| Compound | Space group | System | Method | Remark | Result | observed |
|---|---|---|---|---|---|---|
| pseudobrookite-type Al2TiO5 | - | N dopant on an O site, 4c position, (x, y, z) = (0, 0.24, 0.25), growth chemical potentials minimizing the defect's E_form | r2SCAN with HSE06 band edges | - | defect formation energy E^f for a mid-gap Fermi level 1.86 eV | - |
| AgCdO2 | C2/m | - | r²SCAN | - | average Bader volume per Ag atom 15.0 Å^3; average Bader volume per Cd atom 14.1 Å^3; average Bader volume per O atom 11.5 Å^3 | - |
| ordered Mg0.2Zn0.8O | P3m1 | temperature: 300, mass of: Mg, mass: 65.4 | Boltzmann equation in the hybrid HSE06, with Mg's mass set to 65.4 | - | relative contribution of four-phonon processes to the scattering of heat-carrying modes at room temperature, from the HSE06 Boltzmann transport equation with the atomic mass of one element modified 9.4 %; Λ50% of κL accumulation (300 K, BTE, HSE06, one element's mass changed) 151.6 nm; κ_lat(300 K) along the a axis from the BTE with HSE06 force constants and mass substitution on one element 46.70 W/(m K); b-axis lattice thermal conductivity κ_lat at room temperature with mass substitution on one element (HSE06, phonon BTE) 46.70 W/(m K); HSE06 phonon thermal conductivity in the c direction at room temperature from the Boltzmann transport equation with the mass of one atomic species changed 34.82 W/(m K) | - |
| Sr2ZnWO6 | P21/c | F on O's site, site 4e at 0.31 0.24 0.03, in the growth that favours it most | r2SCAN with HSE06 band edges | further charges may be stable; The perfect crystal gains by a distortion that a defect or a carrier set off in another calculation, so it is probably unstable at 0 K, and these numbers are for the undistorted form | defect formation energy at the valence band maximum (q = +1) -2.48 eV; defect formation energy at the valence band maximum (q = 0) 1.11 eV | - |
| Cd2Nb2O7 | C2/m | - | HSE | - | cell volume per atom 15.5 A^3/atom | Cd2Nb2O7 (Fd-3m): volume = 12.67 Å³/atom (diffraction) |
| LaRhCu2 | Pmmn | - | r²SCAN | - | mean Bader charge on lanthanum atoms 1.33 e; mean Bader charge on rhodium atoms -0.99 e; mean Bader charge on copper atoms -0.17 e | - |
| NaF3 | R-3m | - | DD-r2SCANH | - | computed VBM–CBM gap 6.73 eV | - |
| Sc2GeP | R-3m | - | r²SCAN | - | electric field gradient Vzz at Sc -0.39 ×10²¹ V/m²; EFG asymmetry (Sc) 0.00; magnitude of the Sc quadrupole coupling constant 2.09 MHz; highest nuclear quadrupole resonance frequency of scandium 0.448 MHz; electric field gradient Vzz at Ge -16.1 ×10²¹ V/m²; EFG asymmetry (Ge) 0.00 | - |
| Ir2Ga3 | P-3m1 | - | r²SCAN | metallic, and in good metals electrons carry most of the heat | B/G 3.29; P-wave velocity VP 4.59 km/s; S-wave velocity VS 2.13 km/s; Debye velocity 2.40 km/s; θ_Debye 286 K; theoretical minimum κL 0.79 W/(m K) | - |
| Sc6GeTe2Se3 | C2/m | - | r²SCAN | - | ε″ (interband, 0.5 eV) 50; ε″ (interband, 0.75 eV) 24; ε″ (interband, 1 eV) 9.6; ε″ (interband, 1.25 eV) 6.2; ε″ (interband, 1.5 eV) 6.4; ε″ (interband, 2 eV) 7.4 | - |
| YMnCo3B | P6/mmm | - | r²SCAN | - | formation energy per atom -0.26 eV atom⁻¹ | - |
| AgGeSiP3 | Cm | - | r²SCAN | - | r2SCAN electron-phonon coupling constant λ at a doping of 0.1 holes per atom 0.11; r2SCAN logarithmically averaged phonon energy ħω_log at a doping of 0.1 holes per atom 15.8 meV; Tc (anisotropic, r2SCAN, 0.1 holes/atom) 0.0 K; superconducting critical temperature Tc at a hole concentration of 0.1 per atom in r2SCAN 0.0 K | - |